orthorhombic Fr₂CmO₃ [Cmc2₁, No. 36] was studied in DFT-HSE06, where its calculated band gap Eg equals 0.83 eV.
monoclinic O12 Sc1 Y7 [C2/c, No. 15] was studied in GW (G0W0 from r²SCAN), where its calculated band gap Eg equals 6.11 eV.
InSnSb [P3m1] (+1.5% uniaxial strain along [0001], other dimensions held) was studied in DFT-HSE06, where its calculated band gap Eg equals 0.00 eV.
Within DFT (LDA), TiW2Ir [P42/mmc] (on the lattice of TiV2Ir) is found to have a calculated band gap Eg of 0.00 eV.
C13H18ClNO2 [P-1] was studied in DFT-HSE06, where its calculated band gap Eg equals 3.83 eV.
trigonal Al5 As3 Ga1 P3 [P3m1, No. 156] was studied in r²SCAN+SOC, where its calculated band gap Eg equals 1.66 eV.
rhombohedral Cl6 Mg2 Ru1 [R3̄, No. 148] was studied in G0W0 with spin-orbit coupling, where its calculated band gap Eg equals 4.19 eV.
rock salt rubidium iodide [Fm3̄m, No. 225] was studied in DFT-HSE06, where its calculated band gap Eg equals 4.93 eV. In experiments on RbI (Fm-3m), the band gap is 6.1 eV (rocksalt).